Measured properties

Ni2In (P63/mmc, Z = 2) | measured | volume of the conventional unit cell 77.85 Å³, or 12.97 Å³ per atom
Li3Sb (α, Na3As type, P63/mmc, Z = 2, high-temperature phase, above 923 K) | measured | volume of the conventional unit cell 160 Å³, or 19.99 Å³ per atom
TmPd2Pb (Fm-3m, 16 atoms per cell, powder X-ray diffraction) | measured | volume of the conventional unit cell 303.5 Å³, or 18.97 Å³ per atom
K4CdAs2 (R-3m, hexagonal axes, Z = 3, diffraction structure determination) | measured | volume of the conventional unit cell 806.9 Å³, or 38.42 Å³ per atom
CdEr2S4 (spinel, Fd-3m, 56 atoms per cell) | measured | volume of the conventional unit cell 1380 Å³, or 24.65 Å³ per atom
SmZn2 (Imma, Z = 4, diffraction) | measured | volume of the conventional unit cell 252.2 Å³, or 21.01 Å³ per atom
La (hexagonal, P63/mmc, 4 atoms per cell) | measured | volume of the conventional unit cell 149.7 Å³, or 37.42 Å³ per atom
PbSe (Fm-3m, 8 atoms per cell) | measured | volume of the conventional unit cell 229.7 Å³, or 28.71 Å³ per atom